Calculated properties

With r2SCAN with HSE06 band edges, we obtain for Sn vacancy in chalcopyrite ZnSnN2 (space group I-42d) (remark: further charges may be stable) a number of unpaired electrons per defect of charge +2 of 0.00 and a number of unpaired electrons per defect of charge +1 of 1.
With r2SCAN, we obtain for Hf1 Pd4 Sb4 Ti2 (space group Ama2, #40) (remark: doubtful) an orientationally averaged effective hole mass (harmonic average) of 0.577 mₑ.
With r2SCAN+rVV10, we obtain for AlSb (110) [F-43m] on a SiO2 (100) [P41212] substrate a minimum interfacial distance of 1.71 angstrom.
With HISS, we obtain for Al4 Pt2 Ru1 (space group R3m, #160) (cell parameters taken from Ni2RuAl4) (remark: doubtful: the average over energy may be far from the value at the Fermi level itself, and can even change the other way) a density of states within about 0.2 eV of the Fermi energy of 0.349 states/eV per atom.
With HSE06, we obtain for Ba2AuS2Br (space group R-3m) a ΔE_f of -1.76 eV atom⁻¹.
Calculations on α-tungsten diphosphide (uniaxial strain ∥ [100]: +1.5%) with PBEsol yield a calculated E_g of 0.00 eV. When unstrained WP2 (Cmc21) is measured, the band gap is 0 eV (a metal, no gap).
Calculations on chalcopyrite-ordered Ga2SbAs with r2SCAN + SOC (remark: The undoped crystal's own electrons and holes change the coefficient by 10 μV/K or more up to 10¹⁸ per cm³ at 900 K, and the second set's often at heavier doping and lower temperature too. Those values hang on the gap, and on giving electrons and holes the same relaxation time. r2SCAN usually makes a gap too narrow. HSE06 gives these bands a gap of 0.97 eV) yield a thermopower S (undoped, a direction, 300 K) of -744 μV/K, a thermopower S (undoped, a direction, 600 K) of -374 μV/K, a thermopower S (undoped, a direction, 900 K) of -283 μV/K, a Seebeck coefficient along c at zero doping and T = 300 K of -733 μV/K, a Seebeck coefficient along c at zero doping and T = 600 K of -371 μV/K and a Seebeck coefficient along c at zero doping and T = 900 K of -274 μV/K.
With r2SCAN+U, we obtain for Ca2 Ce1 Na1 O4 (space group I4/mmm, #139) an energy above the convex hull of 24 meV per atom and a density ρ of 4.42 g/cm3.